Calculated properties

compound, symmetry, case, functional, remark, result, observed
monoclinic Al3 B1 N2 Sb2, Cm, -, DFT (PBEsol), -, average volume per atom 16 Å³ per atom, -
rhombohedral CdCl2 (cadmium dichloride), R-3m, -, r²SCAN+rVV10, -, phonon free energy at 50 K 27 meV per atom; phonon free energy at 100 K 21 meV per atom; phonon free energy at 200 K -1 meV per atom; phonon free energy at 298 K -35 meV per atom; phonon free energy at 600 K -182 meV per atom; phonon free energy at 1000 K -437 meV per atom, -
monoclinic N4 P2 Th1, C2, -, r2SCAN meta-GGA, -, average volume per atom 12 Å³ per atom, -
rhombohedral Cl6 In2 Na1 Sc1, R3, -, PET-MAD-S 1.6 (machine-learned potential), -, average volume per atom 28 Å³ per atom, -
orthorhombic Cu1 Ga2 In1 La1, Imm2, -, r2SCAN meta-GGA, -, elastic modulus c44 46.5 GPa; elastic modulus c55 62.0 GPa; elastic modulus c66 51.6 GPa, -
monoclinic Al3 C3 V4 W2, C2/c, -, r2SCAN meta-GGA, -, calculated SOC-corrected band gap 0.00 eV, -
hexagonal Rh1 Sr1, P63/mmc, -, r2SCAN meta-GGA, -, width of the hyperbolic frequency range 0.75 eV; interband ε_2 averaged over 800–2500 nm 13, -
monoclinic Bi1 La1 Rb2 S4, P2/m, -, SevenNet-l3i5 (machine-learned potential), -, average volume per atom 30 Å³ per atom, -
hexagonal Al1 B8 In3, P6/mmm, -, r2SCAN meta-GGA, -, average volume per atom 11 Å³ per atom, -
monoclinic Gd1 I6 Ir1, C2, -, r²SCAN+rVV10, -, calculated energy band gap 1.6 eV, -
monoclinic F6 K2 W1, C2/m, -, r²SCAN+U, -, mean W spin moment together with the spin it induces in its surroundings 2 μB, -
monoclinic Pd1 Te5, P2/m, -, "Ziman's formula (on r²SCAN's electron-phonon coupling, with PBEsol's spin-orbit correction)", -, "temperature coefficient of the phonon-limited resistivity at room temperature (r2SCAN, with any spin-orbit correction) 0.342 % per K", -
monoclinic In3 Se2 Te2, C2/m, -, r²SCAN+rVV10, -, ρλ along the worst axis 60.0 ×10⁻¹⁶ Ω m², -
hexagonal Al6 Ga2 Mn1, P-62m, "P-62m ordering, 0% unlike pairs", SCAN, -, density of states N(E) averaged over approximately E_F ± 0.4 eV 0.361 states/eV per atom, -
rhombohedral Ac1 Pt2 Th1, R-3m, -, r2SCAN meta-GGA, -, plasma frequency 4.97 eV; rms electron group velocity at E_F 8.84 ×10⁵ m/s; product of electrical resistivity ρ and carrier mean free path λ 18.2 ×10⁻¹⁶ Ω m²; smallest principal plasma frequency 4.92 eV; Drude plasma energy (maximum over directions) 5.00 eV; electrical resistivity times electron mean free path (ρ·λ) for transport along the best axis 18.1 ×10⁻¹⁶ Ω m², -
tetragonal H1 I2 K1, I4/mcm, -, HSE06 hybrid DFT, -, heat of formation -0.9 eV atom⁻¹, -
monoclinic F10 Hg4 Ni1, C2/m, -, r²SCAN+U, -, calculated minimum direct energy gap 1.29 eV; calculated SOC-corrected band gap 1.29 eV, -
wolframite-type MgWO4, P2/c, -, r2SCAN meta-GGA, -, unit-cell parameter a 4.678 Å; lattice constant b 5.678 Å; angle β between lattice vectors a and c 90.52 degrees, "a = 4.686, b = 5.674, c = 4.927 Å (powder XRD, on the paper's own axes)"
TlRe8Te8Se8Cl31, P1, -, HSE06+D3, -, calculated SOC-corrected band gap 1.89 eV; calculated density 4.96 g/cm³; E_hull (compound itself excluded from the hull) 26 meV per atom, -
Pd2Ag2Au7, Immm, -, r2SCAN meta-GGA, -, orbital-resolved DOS at E_F for Pd 4d (eV⁻¹ per Pd atom) 0.34; orbital-resolved DOS at E_F for Ag 4d (eV⁻¹ per Ag atom) 0.069; orbital-resolved DOS at E_F for Au 5d (eV⁻¹ per Au atom) 0.088, -
CsErZnSe3, Cmcm, on the r2SCAN+rVV10 structure, DD-RSH-CAM, 4f levels left out, calculated minimum direct energy gap 3.74 eV, "optical gap 2.56 eV (for the face normal to the 10.9 Å axis, at an unstated temperature, by optical absorption, on a single crystal)"
hexagonal close-packed yttrium, -, "(0001) face, outermost layer Y, subsurface Y", r2SCAN meta-GGA, -, mean of the two principal surface stresses (tension positive) 0.8 N/m, -
trigonal La1 O6 Sb1 Ti1, P312, negative charge carriers (e⁻), r²SCAN + spin-orbit coupling, -, thermopower at room temperature for a doping level of 1e+18 cm⁻³ -524 μV K⁻¹; thermopower at room temperature for a doping level of 1e+19 cm⁻³ -328 μV K⁻¹; thermopower at room temperature for a doping level of 1e+20 cm⁻³ -150 μV K⁻¹; thermopower at room temperature for a doping level of 1e+21 cm⁻³ -44 μV K⁻¹, -
cubic Cl6 Cu1 Li1 Rb2, Fm-3m, -, r2SCAN meta-GGA, -, electron band mass 1.80 m_e, -
tetragonal Co1 Ni1 P2 Y1, I-4m2, -, r2SCAN meta-GGA, -, d ln μ/d ln V of the magnetic moment μ 1.34; incompressibility K 152 GPa, -
P4/nmm PaAs2(001) on P-4m2 Ga2AsP(001) [zincblende (100)], -, -, r²SCAN+rVV10, this method failed a lab check: work of separation, ideal work of separation (W_sep) 1.43 J m-2, -
trigonal Hg1 Mg1 S2, P3m1, "neutral point defect V_Hg, Hg-rich conditions", r2SCAN meta-GGA, -, change in total magnetization 0.0 μB, -
monoclinic Ce1 Na1 P2 Se6, P21/c, -, r²SCAN+rVV10, -, heat of formation -0.9 eV atom⁻¹, -
rhombohedral Se8 Ti1 V3, R-3m, -, r²SCAN+rVV10, -, elastic modulus c11 112 GPa; elastic modulus c12 34.9 GPa; elastic modulus c13 12.9 GPa; elastic modulus c33 43.5 GPa; elastic modulus c44 8.1 GPa; elastic modulus c14 0.4 GPa, -
monoclinic O6 Sb2 U1, C2/m, for T = 600 K, r²SCAN+rVV10, -, frequency at 50% cumulative lattice thermal conductivity for 100 nm grains 68 1/cm; frequency at 90% cumulative lattice thermal conductivity for 100 nm grains 398 1/cm, -
TeSe, Fm-3m, -, HSE06 hybrid DFT, -, calculated energy band gap 0.0 eV, "Se0.5Te0.5 (alloy, P3121): optical gap 0.75 eV (approximate, nominal composition, optical absorption)"
tetragonal Ge2 Pd4 Ra1 Si2 Y1, P4/mmm, "(001) face, a different cut", r2SCAN meta-GGA, -, surface energy σ 0.8 J m-2, -